Computed values

| formula | symmetry | case | method | remark | result | lab value |
|---|---|---|---|---|---|---|
| CsCl-type PrZn | - | - | r²SCAN | - | density 6.77 g/cm³; energy above competing phases -20 meV/atom; states at Fermi level 1.01 per eV per atom | - |
| L12 ScAl₃ | - | - | PBEsol | - | computed band gap 0.0 eV | - |
| Ir₃Sn₂S₂ | R3̄m, No. 166 | - | PBE | - | density of states within about 0.2 eV of the Fermi level 0.383 states/eV per atom | - |
| ZrRu₃ | Pm3̄m, No. 221 | - | PBE | - | bulk modulus 224 GPa | - |
| Ag₂CuIn | I4̄m2, No. 119 | - | PBE+D3 | - | density of states within about 0.2 eV of the Fermi level 0.285 states/eV per atom | - |
| ThTe₂Se | Cmcm, No. 63 | - | r²SCAN+rVV10, for the best-conducting or the mean polarisation | above a zero of ε1 at 2.68 eV that is too damped to count | energy of the lowest plasmon for the best-conducting or the mean polarisation 17.06 eV | - |
| LiAu2 | Immm | - | phonons alone in PBEsol, at 300 K | - | mean free path of electrons at 300 K 22.8 nm | - |
| GaAl2SbP2 | P3m1 | - | PET-OMat-S+D3(BJ) (machine-learned potential) | - | formation energy -0.3 eV per atom | - |
| K₃AlH₆ | Fm3̄m, No. 225 | - | HSE06 | - | net magnetic moment 0.0 μB per atom | - |
| IrCuAl₂ | P4/mmm, No. 123 | - | PBEsol | - | resistivity times mean free path, ρλ (mean over directions) 12.61 10⁻¹⁶ Ω m²; resistivity times mean free path, ρλ (in the basal plane) 16.80 10⁻¹⁶ Ω m²; resistivity times mean free path, ρλ (along c) 8.407 10⁻¹⁶ Ω m²; Poisson's ratio (Hill average) 0.302; longitudinal speed of sound in a polycrystal 5.448 km/s; transverse speed of sound in a polycrystal 2.900 km/s | - |
| ScInAlN3 | P3m1 | +2% uniaxial strain along [0001] | HSE03 | - | computed band gap 2.5 eV | - |
| CsMgSb | P4/nmm, No. 129 | - | r²SCAN+rVV10 | - | formation energy -0.8 eV per atom | - |
| beta-Sn | - | - | r²SCAN | - | volume 28 Å³ per atom | volume = 27.05 Å³/atom (diffraction) |
| tetragonal TlSe | I4/mcm, No. 140 | - | HSEsol | - | computed least direct gap 0.96 eV; density 8.50 g/cm³; energy above competing phases -29 meV/atom | smallest direct gap = 1.05 eV (along c, polarised optical measurement), density = 8.2 g/cm³ (tetragonal) |
| CaSnI₄ | Pmma, No. 51 | - | r²SCAN | or more | electron mass in the heaviest direction 50 mₑ | - |
| TiTa₂ | Cmcm, No. 63 | - | PBEsol | - | density 13.19 g/cm³; mean distance to the nearest neighbour 2.814 Å; lattice constant a 3.274 Å; lattice constant b 13.79 Å; lattice constant c 4.570 Å; mean distance from the Ta site to its first shell of neighbours 2.897 Å | - |
| ScNiSn | P6̄2m, No. 189 | - | r²SCAN | - | volume 18 Å³ per atom | ScNiSn (Pnma): volume = 18.03 Å³/atom (diffraction) |
| LiNiF₄ | P1, No. 1 | - | r²SCAN+U | - | largest atomic moment 1.71 μB; magnetisation 0.00 T; lead of parallel spins over the best other order -1 meV per magnetic atom | - |
| NbTeCl | R3m, No. 160 | gap: HSE06, wavelength: 589, thickness: 500 | r²SCAN+rVV10 | - | computed Kane energy of the transition across the least direct gap 0.75 eV | - |
| ScPtZn | Cmcm, No. 63 | - | r²SCAN | - | density 9.88 g/cm³; cohesive energy 4.74 eV/atom; states at Fermi level 0.44 per eV per atom | - |
| CsYb₂Br₅ | I4/mcm, No. 140 | gap: own, wavelength: 589, thickness: 500 | r²SCAN+rVV10 with independent particles and r²SCAN+rVV10's gap, at long wavelengths | - | long-wave refractive index by independent particles 2.05; long-wave birefringence by independent particles 0.102 | - |
| K₄CuAlTe₄ | I222, No. 23 | - | r²SCAN+rVV10 | - | volume 34 Å³ per atom | - |
| EuRh₅H₂ | Cmmm, No. 65 | - | r²SCAN | - | density 10.39 g/cm³; energy above competing phases 124 meV/atom; cohesive energy 4.46 eV/atom; states at Fermi level 1.04 per eV per atom | - |
| Y₃Pd₂Pt₄In₃ | C2/m, No. 12 | - | PBEsol | - | density 11.71 g/cm³; states at Fermi level 0.44 per eV per atom | - |